Simulation summary

MVS gives a neutral Ni-on-Pt antisite defect in WPtNi2 in No. 119 (36-site supercell) a mean density of states in a window of roughly ±0.4 eV centred on EF of 0.636 states/eV per atom.
DFT-r2SCAN gives Ta2MnFeIr2Zn2 in No. 115 a N(EF) with SOC of 0.55 per eV per atom and a cohesive energy per atom with spin-orbit coupling (SOC) of 5.17 eV atom⁻¹.
r2SCAN+rVV10 with HSE06 band edges gives tetragonal SrS2(001) grown on tetragonal Ca4As2O(001) a VBO (SrS2 relative to Ca4As2O) of -1.04 eV and a CBO (SrS2 relative to Ca4As2O) of -0.53 eV.
r2SCAN+rVV10 predicts that PuBi in Fm-3m has an unsigned on-site spin magnetic moment (Pu, w/ SOC) of 4.88 μ_B.
DFT-r2SCAN gives Ca2Ir2AlSn3 in No. 8 a worst-axis ρ0λ of 22.5 ×10⁻¹⁶ Ω m².
DFT-HSE06 predicts that a Sn-on-Ca antisite defect in CaSnF6 in No. 225 (remark: further charges may be stable) has a trap level Et − Ev (2+/0) of 4.29 eV and a trap depth Ec − Et (2+/0) of 3.81 eV.
Experiment gives B (R-3m) at ambient pressure a volume of 7.32 Å³/atom (diffraction). DFT-PBEsol gives α-elemental boron (at 2.5 GPa) a mean atomic volume of 7.1 A^3/atom.
WC predicts that Pb5S3Se2 in No. 166 has an E_f of -0.66 eV atom⁻¹.
DFT-r2SCAN predicts that Rb3Tl3SnO8 in No. 166 has a rubidium 4p occupation number per atom of 5.9, an occupied Rb 4p band centre relative to the VBM of -9.80 eV, a thallium 6s occupation number per atom of 0.8, an occupied Tl 6s band centre relative to the VBM of -4.88 eV, a thallium 6p occupation number per atom of 0.7 and an occupied Tl 6p band centre relative to the VBM of -2.49 eV.
DFT-r2SCAN predicts that TiNiPdZn in No. 119 has a worst-axis ρ0λ of 51.7 ×10⁻¹⁶ Ω m².
DFT-r2SCAN gives YPtAg in No. 63 an E_f of -0.89 eV atom⁻¹.
DFT-PBEsol gives CrSi4P4 in P1 (remark: doubtful: the average over energy may be far from the value at the Fermi level itself, and can even change the other way) a degree of spin polarisation around EF of -83.85 %.
DFT-r2SCAN predicts that Mg2RuSi2 in No. 12 has a K0 of 101 GPa.
r2SCAN shifted to the HSE06 gap gives orthorhombic perovskite rubidium niobate an a-axis refractive index at 589 nm of 2.24, a refractive index nb at 589 nm of 2.22 and a nc(589 nm) of 2.10.
HSE06 + SOC predicts that Cd2TeSe in No. 122 has a thermopower S (undoped, a direction, 900 K) of -520 μV/K and an intrinsic Seebeck coefficient along the c axis at 900 K of -510 μV/K.
DFT-r2SCAN predicts that Y2VNi9 in No. 123 has a K0 of 155 GPa.
DFT-PBEsol predicts that BaIrP(110) surface in No. 64 (9.1 Å slab) has a surface formation energy of 0.95 J/m^2.
r2SCAN and HSE06 gives Ga-1212 (Sr2YCu2GaO7) a strongest infrared line wavenumber of 609 cm-1, an IR intensity of the most intense mode of 962 km/mol, a total infrared intensity of 8062 km/mol and a highest infrared-active longitudinal optical mode frequency of 713 cm-1.
In experiments on RuSe2 (Pa-3), the formation enthalpy is -38.6 kcal/mol (298 K). SCAN predicts that RuSe2 in Pa-3 has an E_f of -0.51 eV atom⁻¹.
DFT-PBEsol gives PtAu4(101) surface in No. 87 (10.3 Å slab) a surface formation energy of 1.41 J/m^2.
DFT-r2SCAN gives Au2Ag6Bi in No. 71 (at 1.5 GPa) (remark: doubtful: the k-mesh, or the interpolation on it, may be too coarse) a mean density of states in a window of roughly ±0.2 eV centred on EF of 0.241 states/eV per atom.
DFT-r2SCAN predicts that Ti2Cr2C3 in No. 12 has a mean density of states in a window of roughly ±0.2 eV centred on EF of 0.656 states/eV per atom.
DFT-r2SCAN predicts that MnRh4Ir in No. 65 has a mean net atomic charge of Mn from Bader analysis of 0.94 e, a mean net atomic charge of Rh from Bader analysis of -0.12 e and a mean net atomic charge of Ir from Bader analysis of -0.47 e.
r2SCAN+rVV10 gives trigonal Ti3O(0001)/cubic Pt(111) an ideal work of separation (W_sep) of 6.48 J/m^2, a shortest interfacial contact distance of 2.39 Å and a contact potential difference (CPD) of -1.04 eV.
r2SCAN+rVV10 gives Pb3Te2Cl2 in No. 12 a lead 6s occupation number per atom of 2.0, an occupied Pb 6s band centre relative to the VBM of -7.49 eV, a lead 6p occupation number per atom of 1.6, a tellurium 5s occupation number per atom of 1.8, an occupied Te 5s band centre relative to the VBM of -10.50 eV and a tellurium 5p occupation number per atom of 4.4.
DFT-r2SCAN gives hexagonal iron monogermanide in No. 191 (T = 600 K) (remark: metallic, and in good metals electrons carry most of the heat; the lattice part leaves out scattering by electrons, so may be too high) a lattice contribution to the thermal conductivity along a within one grain of size 100 nm of 3.3 W/m-K, a b-axis κph within one 100 nm crystallite of 3.3 W/m-K and an intragrain lattice thermal conductivity along c for a grain size of 100 nm of 3.9 W/m-K.
r2SCAN+U predicts that K4LiPu3O8 in No. 12 has a shortest Pu–O bond length of 2.23 Å, a shortest Li–O bond length of 2.45 Å and a shortest K–O bond length of 2.69 Å.
PBEsol, with independent particles predicts that Ba11Cd8Bi14 in C2/m (gap: HSE06, wavelength: 365, period: 100, width: 30, height: 150) has a film refractive index at 365 nm of 2.27 and an imaginary refractive index k of the film at 365 nm of 2.86.
PBE0 gives the S-vacancy pair (S(N)–V(B)) in cubic boron nitride (remark: S_N–v_B(0) has rearranged away from the named sites) a trap level Et − Ev (+/0) of 1.14 eV and a trap level Et − Ev (0/-) of 2.93 eV.
DFT-r2SCAN gives Nb7Co6 in No. 166 an a-axis lattice constant of 4.952 Å, a lattice constant c of 25.84 Å, a crystal density of 9.110 g cm⁻³, a nearest-neighbor distance averaged over all atoms of 2.529 Å, a shortest Nb nearest-neighbour distance of 2.500 Å and a distance from Nb to its farthest first-shell neighbor of 3.145 Å.
DFT-HSE06 gives C10H14N8O2 in P-1 a calculated smallest direct gap of 2.64 eV and a calculated electronic band gap Eg with SOC included of 2.24 eV.
r2SCAN+rVV10 gives orthorhombic PtSi(011)/orthorhombic AlInN2(110) [wurtzite (10-10)] a shortest interfacial contact distance of 1.77 Å and an interface dipole Δ of 1.35 eV.